Calculated properties

[PET-MAD-S 1.6 (machine-learned potential)] Ag₂ZnPbTe₄ [I-42m]: G_VRH = 11.65 GPa, isotropic Young's modulus in the Voigt–Reuss–Hill (VRH) scheme = 31.99 GPa, second-order elastic constant C11 = 50.45 GPa, second-order elastic constant C12 = 35.86 GPa, second-order elastic constant C13 = 38.19 GPa, second-order elastic constant C33 = 50.29 GPa
[r2SCAN meta-GGA] RhPt₃In₂ [Pmc2₁]: Vzz at the Rh nucleus = -3.81 ×10²¹ V/m², EFG asymmetry parameter η at the Rh site = 0.29
[HSE06 with spin–orbit coupling] CuHg₂AlSe₄ [I-4]: intrinsic electrical conductivity divided by the relaxation time at 600 K = 0.0015 ×10¹⁸ per Ω m s, intrinsic electrical conductivity divided by the relaxation time at 900 K = 0.040 ×10¹⁸ per Ω m s
[WC] CdO [Fm-3m], under biaxial strain of +0.8% in the (001) plane: calculated bandgap = 0.0 eV [lab value: unstrained CdO (Fm-3m): band gap = 0.8 eV]
[r2SCAN meta-GGA] Rh8Al [I4/mmm]: bulk modulus B0 = 259 GPa
[r²SCAN+rVV10] Fd-3m LiGa(111) on P-6m2 NbN(10-11): work of interfacial separation = 2.52 J/m², shortest film–substrate distance = 2.03 Å, contact potential difference Φ(film) − Φ(substrate) = -0.46 eV
[HSE06 hybrid DFT] CuMn2O5 [Cc]: magnitude of the largest Mn magnetic moment within atomic spheres = 2.67 μ_B, magnitude of the largest Cu magnetic moment within atomic spheres = 0.75 μ_B, magnitude of the largest O magnetic moment within atomic spheres = 0.13 μ_B
[WC] Ag₄Au₅Pd [P2/m]: electronic density of states near the Fermi level (within about 0.2 eV) = 0.315 states/eV per atom
[r²SCAN+U] HgCoPu₂O₈ [Cmmm]: magnitude of ms(Co) with SOC = 2.53 μ_B, magnitude of ms(Pu) with SOC = 1.75 μ_B
[r²SCAN+rVV10 with HSE06 band edges] Pnma Sr3SiO(010) on R-3c GaF3(01-12), fit 2: valence band offset Ev(film) − Ev(substrate) = 6.55 eV, conduction band offset Ec(film) − Ec(substrate) = -0.530 eV
[derived from DFT (r²SCAN)] YbSiN₂ [P2₁/c]: starting DFT (r2SCAN) gap for G0W0 = 0.91 eV
[r²SCAN+rVV10] K₃YbAt₆ [C2]: calculated bandgap = 0.0 eV
[r²SCAN+rVV10] C₄H₄Li₂O₆ [C2]: ΔE(VB1–VB2) = 0.02 eV
[r2SCAN meta-GGA] BaSr₃Mg₈ [P3m1]: Ba 5d PDOS at EF (states/eV/Ba atom) = 1.25, Sr 4d PDOS at EF (states/eV/Sr atom) = 1.02
[r²SCAN+U] Ga3UI7 [Cm]: E_hull = 146 meV/atom, D_calc = 4.61 g/cm³
[Eliashberg theory (on r²SCAN's linear response, with PBEsol's spin-orbit correction)] TaSiAs [P4/nmm]: Sommerfeld constant from r2SCAN with any spin-orbit coupling correction included = 2.24 mJ/(mol K²), Tc (anisotropic Eliashberg, r2SCAN, any SOC correction included) = 0.0 K, λep = 0.28, Tc from the isotropic Eliashberg equations using r2SCAN with any SOC correction applied = 0.0 K, r2SCAN λ⟨ω²⟩ with spin-orbit correction where applied = 179 meV², ω_log (r2SCAN, with any SOC correction) = 19.6 meV
[r2SCAN meta-GGA] AlSF [P3m1]: D_calc = 2.22 g/cm³, atomisation energy per atom = 4.70 eV per atom
[HSE06 hybrid DFT] Zr₂Te₄O₁₁Cl₂ [P-1]: calculated bandgap = 4.2 eV
[r²SCAN+rVV10] AgAm₂Cl₈ [C2/m]: minimum Ag–Cl interatomic distance = 2.55 Å, minimum Am–Cl interatomic distance = 2.72 Å
[r2SCAN meta-GGA] Cu₆MnWSe₈ [P-4m2]: ħω_p = 0.92 eV, rms Fermi velocity ⟨v_F²⟩^(1/2) = 1.89 ×10⁵ m/s, ρ0 × λ = 123 ×10⁻¹⁶ Ω m², smallest principal plasma frequency = 0.49 eV, largest intraband plasma frequency = 1.07 eV, ρ0λ along the best axis = 97.0 ×10⁻¹⁶ Ω m²
[vdW-DF-cx] L21 Ni₂TiGa: Ni spin magnetic moment ms = 0.00 μ_B, Ti spin magnetic moment ms = 0.00 μ_B
[r²SCAN+SOC] AgZnGe [F-43m]: average volume per atom = 19 Å³/atom
[LDA (VWN)] PtTi [R-3m]: electronic density of states near the Fermi level (within about 0.4 eV) = 1.247 states/eV per atom
[r2SCAN meta-GGA] Tb₄Si₃S₁₂ [P2₁/c] (remark: 4f levels left out): E_hull = 0.0 meV/atom, D_calc = 4.17 g/cm³ [lab value: density = 4.256 g/cm³ (monoclinic, single crystal, calculated from X-ray cell)]
[r2SCAN meta-GGA] NiZn2Ga [P63/mmc] (remark: metallic, and in good metals electrons carry most of the heat): K/G = 2.09, compressional wave velocity = 5.07 km/s, transverse speed of sound = 2.74 km/s, average acoustic velocity = 3.06 km/s, Debye temperature (ΘD) = 380 K, amorphous limit of the lattice thermal conductivity = 1.0 W/(m K)
[r2SCAN meta-GGA] ScW₂ [Fd-3m]: spectral reflectance R(λ) at 450 nm = 60 %, spectral reflectance R(λ) at 550 nm = 64 %, spectral reflectance R(λ) at 633 nm = 57 %, spectral reflectance R(λ) at 650 nm = 56 %
[r2SCAN meta-GGA] LiAgS₄O₁₄ [P-1]: E_hull = 10 meV/atom, atomisation energy per atom = 4.04 eV per atom, D_calc = 2.76 g/cm³
[HSE06 hybrid DFT] WHfTaC₃ [Imm2]: E_form = -0.5 eV per atom
[r2SCAN meta-GGA] GeO₂ [C2]: E_form = -1.7 eV per atom [lab value: GeO2 (phase not stated): formation enthalpy = -580 kJ/mol (298 K)]
[r²SCAN with HSE06 band edges] ZrO2 [P42/nmc], interstitial Li (remark: further charges may be stable): charge-state transition level (+/0) referenced to the VBM = 5.47 eV, donor ionization energy (+/0) = 0.23 eV
[MACE-MPA-0+D3(BJ) (machine-learned potential)] rocksalt ZnO [Fm-3m], [110]–[001] shear strain: +5.4%: ΔE vs. the undeformed cell = 8.042 meV/atom, shear stress σs = 4.742 GPa
[r²SCAN+rVV10] a-(ZnO)₀.₆₂₁(In₂O₃)₀.₂₄₂(SnO₂)₀.₁₃₇ (remark: a learned potential made the glass; this method failed its lab check; its conductivities tend to be low): AF thermal conductivity at 600 K = 0.853 W/(m K)